DFT results

At the r²SCAN level, V2Co3Ir3 intermetallic (Pmmm, No. 47) shows a theoretical electronic band gap of 0.00 eV.

At the r²SCAN+SOC level, hole carriers in Au2SbS2 (C2/m, No. 12) (remark: The undoped crystal's own electrons and holes change the coefficient by 10 μV/K or more up to 10¹⁸ per cm³ at 600 K and up to 10¹⁹ at 900 K, and the second set's often at heavier doping and lower temperature too. Those values, of which some even have their sign reversed, hang on the gap, and on giving electrons and holes the same relaxation time. r2SCAN usually makes a gap too narrow. HSE06 gives these bands a gap of 1.18 eV) shows a peak relaxation-time-normalized power factor at 300 K of 12 ×10¹⁰ W/(m K² s), a peak relaxation-time-normalized power factor at 600 K of 29 ×10¹⁰ W/(m K² s) and a peak relaxation-time-normalized power factor at 900 K of 39 ×10¹⁰ W/(m K² s).

According to r²SCAN, a (10-10) slab of barium magnesium hydride (Ba2MgH6) (P-3m1, No. 164) (outermost layer BaH, subsurface 2 H, from the bulk band edges) has a surface electron affinity of -0.18 eV.

At the r²SCAN level, La9AlGe3S21 (R3, No. 146) shows a 11 component of the elastic stiffness tensor in Voigt notation of 102 GPa, a 12 component of the elastic stiffness tensor in Voigt notation of 41.4 GPa, a 13 component of the elastic stiffness tensor in Voigt notation of 48.2 GPa, a 33 component of the elastic stiffness tensor in Voigt notation of 89.2 GPa, a 44 component of the elastic stiffness tensor in Voigt notation of 37.3 GPa and a 14 component of the elastic stiffness tensor in Voigt notation of 0.1 GPa.

At the r²SCAN level, the (010) surface of Rb2Ag(SCN)3 (P21/c) (ending in Rb over N, from the bulk band edges) shows a surface ionization energy of 5.23 eV.

According to HSE06, the complex formed by a substitutional Si atom and a substitutional As atom (SiC–AsC) in cubic diamond (C) has a (1-/1+) level relative to the valence band maximum of 4.54 eV and a (1-/1+) level's depth below the conduction band minimum of 0.77 eV.

According to r²SCAN, strontium beryllium silicide (Sr2Be2Si15) (R3, No. 146) has a cell volume per atom of 21.0 Å³/atom.

At the r²SCAN level, NaBC (P63/mmc, No. 194) (remark: doubtful) shows a direction-averaged hole mass m_h (harmonic mean) of 0.533 mₑ.

At the r²SCAN+rVV10 level, Tl3IClF (P21/m) shows a V_zz at the I nucleus of -5.22 ×10²¹ V/m², a quadrupole asymmetry parameter for iodine of 0.90, a size of the I NMR quadrupolar coupling C_Q of 86.9 MHz, a highest pure quadrupole resonance frequency of iodine of 23.3 MHz, a V_zz at the Cl nucleus of -1.23 ×10²¹ V/m² and a quadrupole asymmetry parameter for chlorine of 0.58.

At the r²SCAN with HSE06 band edges level, crystalline niobium nitride deposited on amorphous hafnium oxide (remark: a learned potential made the glass; doubtful) shows a Schottky barrier height for holes of 4.271 eV.

Experiment gives unstrained ScCuO2 (R-3m) a volume of 12.75 Å³/atom (diffraction). According to GGA-PBEsol, delafossite ScCuO2 (R-3m) (+3% biaxial strain in the (11-20) plane) has a cell volume per atom of 13.1 Å³/atom.

At the HSE06 level, Sc6P2As3Sb (C2/m, No. 12) shows a cell volume per atom of 20.6 Å³/atom.

At the r²SCAN+rVV10 level, ordered CdTe0.2Se0.8 (I-4, No. 82) shows a ΔE_f of -0.68 eV/atom.

According to HSE06, ordered Ta0.5Nb0.5Pt2Al3 (I4/mmm, No. 139) has a ΔE_f of -0.87 eV/atom.

According to r²SCAN+U, BaCo3O6 (C2/m) has a m_h* along b of 3.2 mₑ, a m* of holes at 17° from the c-axis of 4.0 mₑ and a hole eff. mass (17° from bc-plane normal) of 14 mₑ.

According to GGA-PBEsol, tin lead silicide (Sn2PbSi5) (P-42m, No. 111) has a frequency of the lowest Γ-point optical mode (negative values denote imaginary frequencies) of 50.93 cm⁻¹.

According to r²SCAN, Y2SSe2 (Immm) (-1.5% biaxial strain in the (100) plane) has a lattice parameter a of 4.009 Å, a lattice parameter b of 5.586 Å, a unit-cell parameter c of 12.16 Å, a calculated density of 4.486 g/cm3, an average distance from each atom to its closest neighbor of 2.779 Å and a smallest first-neighbour distance of yttrium of 2.761 Å.

At the r²SCAN level, Sc3Sn4 intermetallic (Cmcm, No. 63) shows a density of states at the Fermi energy of 0.40 per eV per atom.

According to r²SCAN, cesium palladium fluoride (Cs2PdF5) (P4/mmm, No. 123) has an energy above the convex hull of 0.0 meV per atom, a cohesive energy per atom of 3.61 eV/atom and a calculated density of 4.40 g/cm3.

At the r²SCAN+rVV10 level, the Ta2AlC(0001)/rhombohedral barium titanate (11-20) interface shows a shortest interfacial contact distance of 1.98 Å and a potential step due to the interface dipole of 1.46 eV.

At the r²SCAN+rVV10 level, lead platinum bromide (Pb2PtBr8) (C2/m, No. 12) shows a theoretical electronic band gap of 1.36 eV.

According to r²SCAN+rVV10, a bilayer with zirconium nitride iodide on top of tin diselenide has an interlayer adhesion energy of 13.5 meV/Å^2, a vdW gap width of 3.67 Å and an interface dipole barrier of -0.0612 eV.

According to r²SCAN+rVV10, CsKCdI4 (P21/m) has an energy above the convex hull of 6 meV per atom, a cohesive energy per atom of 2.57 eV/atom, a calculated density of 4.16 g/cm3 and a SOC-corrected formation energy of -1.292 eV/atom.

At the rev-vdW-DF2 level, molybdenum tungsten telluride (Mo2WTe6) (C2/m, No. 12) shows a ΔE_f of -0.04 eV/atom.

According to r²SCAN, Sc6Ni2Pd intermetallic (Immm, No. 71) has a Sc 3d partial density of states at the Fermi level per eV per Sc atom of 0.92, a Ni 3d partial density of states at the Fermi level per eV per Ni atom of 0.30 and a Pd 4d partial density of states at the Fermi level per eV per Pd atom of 0.11.

Experimentally, CeIr3B2 (P6/mmm) has a volume of 13.48 Å³/atom (diffraction). At the r²SCAN level, cerium iridium boride (CeIr3B2) (P6/mmm, No. 191) shows a cell volume per atom of 13.6 Å³/atom.

At the HSE06+SOC level, n-type conduction in CuIn3P2S2 (P-4m2, No. 115) shows a peak relaxation-time-normalized power factor at 300 K of 1.3 ×10¹⁰ W/(m K² s), a peak relaxation-time-normalized power factor at 600 K of 3.6 ×10¹⁰ W/(m K² s) and a peak relaxation-time-normalized power factor at 900 K of 6.5 ×10¹⁰ W/(m K² s).

According to HSE06, yttrium manganese selenide (Y2MnSe4) (Fd-3m, No. 227) has a magnetic moment of 0.00 Bohr magnetons per atom.

According to GGA-PBEsol, FeCo2Pt6Ni3 (C2/m) has a cell volume per atom of 13.0 Å³/atom.

According to MACE-MPA-0 (machine-learned potential), calcium tin telluride (Ca2SnTe3) (P-3m1, No. 164) has a cell volume per atom of 33.1 Å³/atom.

At the r²SCAN+SOC level, hole carriers in CdSnP2 chalcopyrite (remark: The undoped crystal's own electrons and holes change the coefficient by 10 μV/K or more up to 10¹⁸ per cm³ at 900 K, and the second set's often at heavier doping and lower temperature too. Those values hang on the gap, and on giving electrons and holes the same relaxation time. r2SCAN usually makes a gap too narrow. HSE06 gives these bands a gap of 1.24 eV) shows a thermoelectric power at 900 K and a carrier density of 1e+18 cm⁻³ of 614 μV/K, a thermoelectric power at 900 K and a carrier density of 1e+19 cm⁻³ of 477 μV/K, a thermoelectric power at 900 K and a carrier density of 1e+20 cm⁻³ of 287 μV/K and a thermoelectric power at 900 K and a carrier density of 1e+21 cm⁻³ of 125 μV/K.

According to r²SCAN, a (112) slab of CaPdIn4 intermetallic (Cmcm, No. 63) (outermost layer In, subsurface Pd) has a surface energy σ of 0.72 J/m^2.